Computed values

Formula, Space group, System, Theory, Remark, Result, measured
NbNi2B4, "Immm, No. 71", -, DFT (r2SCAN), -, theoretical E_gap 0.00 eV, -
In2GaP3, "Cm, No. 8", "neutral Ga-site vacancy (site 1 of 2), supercell size: 36 atoms, reference: pure elements", vdW-DF2, doubtful: it includes the strain energy of another functional's geometry, ΔE_f 3.28 eV, -
CuAl2O4, "Cm, No. 8", -, r2SCAN+U, -, formation energy relative to the convex hull 66 meV/atom; density ρ 4.58 g/cm³, "CuAl2O4 (spinel, Fd-3m): density = 4.625 g/cm³ (X-ray density)"
PdSn2, Fm-3m, -, hybrid DFT (HSE06), -, lowest optical-branch frequency at the BZ center (negative for an imaginary mode) 127.8 cm⁻¹, -
SrCu2SiS4, "P-42c, No. 112", at 6 GPa, HSE12s, -, theoretical E_g^dir 2.216 eV, "SrCu2SiS4 (P31) at ambient pressure: smallest direct gap = 3.4 eV (powder, diffuse reflectance)"
Ta3C2As, "P63/mmc, No. 194", -, DFT (r2SCAN), -, (ρλ)_max (worst transport axis) 15.9 ×10⁻¹⁶ Ω m², -
β′-Mg9Si5, -, conduction electrons, r2SCAN with spin–orbit coupling, "The undoped crystal's own electrons and holes change the coefficient by 10 μV/K or more up to 10¹⁹ per cm³ at 300 K, up to 10²⁰ at 600 K and up to 10²⁰ at 900 K, and the second set's often at heavier doping and lower temperature too. Those values hang on the gap, and on giving electrons and holes the same relaxation time. r2SCAN usually makes a gap too narrow. HSE06 gives these bands a gap of 0.17 eV", (S²σ/τ)_max at T = 300 K 14 ×10¹⁰ W/(m K² s); (S²σ/τ)_max at T = 600 K 36 ×10¹⁰ W/(m K² s); (S²σ/τ)_max at T = 900 K 56 ×10¹⁰ W/(m K² s), -
Ag4InSb, "F-43m, No. 216", -, DFT (r2SCAN), -, shortest Ag–Ag distance 2.79 Å; shortest Ag–In distance 3.27 Å; shortest Ag–Sb distance 3.27 Å, -
amorphous Ti56Ta25Bi19 oxide, -, -, r2SCAN+rVV10, a learned potential made the glass, Cahill-Pohl minimum thermal conductivity at 300 K 0.84 W m-1 K-1; Cahill–Pohl κ_min in the high-temperature limit 0.92 W m-1 K-1; longitudinal sound speed c_L 4.37 km/s; transverse sound velocity 2.37 km/s, -
MoBr3, "P63/mcm, No. 193", 300 K, r2SCAN+U+rVV10, -, median speed of the phonons responsible for heat conduction along the hardest heat-flow direction 0.89 km/s; median lifetime of the phonons responsible for heat conduction along the hardest heat-flow direction 11 ps, -
vertical GeI2/PbI2 heterostructure of monolayers, -, -, r2SCAN+rVV10 with HSE06 band edges, this method failed a lab check: barrier for holes, valence band offset ΔE_v (positive if lower in GeI2) -0.535 eV, -
TiCoCuIn, "F-43m, No. 216", -, DFT (r2SCAN), -, In 5s orbital occupancy per atom 1.2; mean energy of the filled indium 5s states measured from the Fermi level -7.00 eV; In 5p orbital occupancy per atom 2.9; mean energy of the filled indium 5p states measured from the Fermi level -3.46 eV, -
InGaBSb3, "Cc, No. 9", -, DFT (PBEsol), -, lowest optical-branch frequency at the BZ center (negative for an imaginary mode) 44.52 cm⁻¹, -
Sc2Mg2InGa, "P-6m2, No. 187", -, DFT (r2SCAN), -, "ε″ (interband, 0.5 eV) 41; ε″ (interband, 0.75 eV) 35; ε″ (interband, 1 eV) 38; ε″ (interband, 1.25 eV) 23; ε″ (interband, 1.5 eV) 24; ε″ (interband, 2 eV) 14", -
Cu(AsF6)2, "P-1, No. 2", 300 K, r2SCAN+rVV10, -, median mean free path (MFP) of heat-conducting phonons 8.1 nm; thermal-conductivity-weighted median phonon group velocity 1.9 km/s; median lifetime of heat-carrying phonons 3.8 ps, -
RaSrMgSb2, Cmc21, -, r2SCAN+rVV10, -, EFG V_zz (Ra) 12.9 ×10²¹ V/m²; quadrupole asymmetry parameter for radium 0.63; EFG V_zz (Sr) 3.29 ×10²¹ V/m²; quadrupole asymmetry parameter for strontium 0.25; Sr quadrupolar coupling magnitude 24.2 MHz; maximum strontium nuclear quadrupole resonance (NQR) frequency 4.02 MHz, -
BaAu2SnSe3S, "P1, No. 1", 300 K, r2SCAN+rVV10, -, median mean free path (MFP) of heat-conducting phonons 12 nm; thermal-conductivity-weighted median phonon group velocity 1.1 km/s; median lifetime of heat-carrying phonons 11 ps, -
Ag (111) on a t-HfO2 (001) substrate, -, -, r2SCAN+rVV10, -, shortest distance across the interface 2.36 Å; interface dipole (ID) -0.0140 eV, -
C14H14Cu2I2N4, P-1, -, r2SCAN+rVV10, -, vibrational free energy F_vib at T = 50 K 199 meV/atom; vibrational free energy F_vib at T = 100 K 198 meV/atom; vibrational free energy F_vib at T = 200 K 191 meV/atom; vibrational free energy F_vib at T = 298 K 181 meV/atom; vibrational free energy F_vib at T = 600 K 128 meV/atom; vibrational free energy F_vib at T = 1000 K 22 meV/atom, -
ZrS, "P63/mmc, No. 194", -, hybrid DFT (HSE06), -, theoretical E_gap 0.00 eV, "ZrS (NaCl type, Fm-3m): band gap = 0 eV (a metal, no gap)"
Ta4Nb4W, "I4/mmm, No. 139", -, DFT (r2SCAN), -, real permittivity ε′ at 633 nm -1.7; ε″(633 nm) 15, -
Sr2N2Cl, C2/c, "-3% biaxial strain in the (001) plane, other dimensions held", DFT (r2SCAN), -, average DOS within approximately ±0.2 eV of the Fermi level 0.413 states/eV per atom; E(ε) − E(0) 13.91 meV/atom; mean in-plane stress (negative in compression) -4.096 GPa, -
Y4InC2S, P-6m2, -, DFT (r2SCAN), -, plasma energy 2.66 eV; square root of the mean-square Fermi velocity 3.72 ×10⁵ m/s; interconnect figure of merit ρλ 45.6 ×10⁻¹⁶ Ω m²; smallest principal plasma frequency 0.18 eV; largest principal value of ω_p 3.26 eV; resistivity scaling figure of merit ρλ for the best axis 30.7 ×10⁻¹⁶ Ω m², -
InVO4, "Pnc2, No. 30", 300 K, DFT (r2SCAN), -, wavenumber below which vibrational modes carry 50% of the heat current 71 cm⁻¹; wavenumber below which vibrational modes carry 90% of the heat current 192 cm⁻¹, -